At the r²SCAN level, CuZn3InS5 (No. 1) shows a total magnetic moment per atom of 0.0 μ_B/atom.

At the GGA-PBEsol level, a (100)-oriented slab of Fe2Pd8Ag (about 13 Å thick (on the ordered crystal's own axes), with Ru for the outermost Fe) shows a total magnetic moment per atom of 0.7 μ_B/atom.

According to r2SCAN0, Ca3AgHf3F20 (P63/m) has a total magnetic moment per atom of 0.0 μ_B/atom.

At the HSE06+D3 level, CdSiSb2 (I-42d) shows a total magnetic moment per atom of 0.0 μ_B/atom.

At the r2SCAN+U level, FePO4·H2O (C2/c) shows a total magnetic moment per atom of 0.0 μ_B/atom.

At the r²SCAN level, V2MoFe (No. 123) shows a total magnetic moment per atom of 0.2 μ_B/atom.

According to GGA-PBEsol, FeCdSn2SbAs3 (No. 8) (remark: not the ground state) has a total magnetic moment per atom of 0.3 μ_B/atom.

At the r2SCAN+rVV10 level, CeAsTe (No. 139) shows a total magnetic moment per atom of 0.0 μ_B/atom.

At the GGA-PBEsol level, MnFe3Te4 (P-42m) shows a total magnetic moment per atom of 0.0 μ_B/atom.

At the r²SCAN level, BaAg2IrF8 (P2/m) (+1.5% biaxial strain in the (100) plane) shows a total magnetic moment per atom of 0.1 μ_B/atom.

In experiments on FeRh2Sn (I4/mmm), the saturation moment per atom is 0.925 μB. According to r²SCAN, FeRh2Sn (I4/mmm) has a total magnetic moment per atom of 1.0 μ_B/atom.

According to r²SCAN, NaSmTe2 (No. 166) (remark: 4f moments left out) has a total magnetic moment per atom of 0.0 μ_B/atom.

At the r²SCAN level, CsMnSe2 (No. 122) shows a total magnetic moment per atom of 1.0 μ_B/atom.

According to GAM, Ba2PdNiSb2 (P-6m2) has a total magnetic moment per atom of 0.1 μ_B/atom.

At the r²SCAN level, SrHg2F8 (I-4) shows a total magnetic moment per atom of 0.0 μ_B/atom.

At the r²SCAN level, TaMoNi14 (No. 123) shows a total magnetic moment per atom of 0.3 μ_B/atom.